Calculated properties

SbSBr (space group Pnma)
functional: r2SCANh
calculated band gap Eg: 2.56 eV
expt.: band gap 2.2 eV

SrLaRhO4 (space group I4mm, tetragonal)
functional: r2SCAN
calculated band gap Eg: 0.00 eV

ZnIn2S4 (space group P2/m)
functional: HSE06
calculated band gap Eg: 2.57 eV
expt.: ZnIn2S4 (hexagonal, P63mc): band gap 2.5 eV (powder, 300 K, UV-Vis diffuse reflectance)

NbW (space group Pmm2)
functional: HSE06
calculated band gap Eg: 0.00 eV

AlBSF4 (space group Fmmm, orthorhombic)
functional: r2SCAN+rVV10
calculated band gap Eg: 4.90 eV

Cs2KYCl6 (space group P21/c)
functional: HSE06
calculated band gap Eg: 6.75 eV

Y4NiSe3 (space group Cmmm, orthorhombic)
functional: HSE06
calculated band gap Eg: 0.00 eV

AuSe (space group C2/m)
functional: r2SCAN+rVV10
calculated band gap Eg: 0.00 eV
expt.: band gap 0.6 eV (α, bulk)

ScMnAu4 (space group P4/mmm, tetragonal)
functional: HSE06
calculated band gap Eg: 0.00 eV

FeNb4C2S4 (space group P2/m, monoclinic)
functional: HSE06
calculated band gap Eg: 0.00 eV

ScPd4Au5 (space group P-1)
functional: N12
calculated band gap Eg: 0.00 eV

ordered AlP0.4As0.6 (space group I-4m2, tetragonal), 1.5 GPa
functional: WC
calculated band gap Eg: 1.25 eV

La3CoSi3 (space group P-1, triclinic)
functional: HSE06
calculated band gap Eg: 0.00 eV

Li2Fe3PtO8 (space group R-3m, rhombohedral)
functional: HSE06
calculated band gap Eg: 0.00 eV

C8H14O2N2 (space group P-1, triclinic)
functional: HSE06
calculated band gap Eg: 6.23 eV

Y3AlTe6 (space group R-3, rhombohedral), fixed Sc3AlTe6 cell
functional: HSE06
calculated band gap Eg: 0.62 eV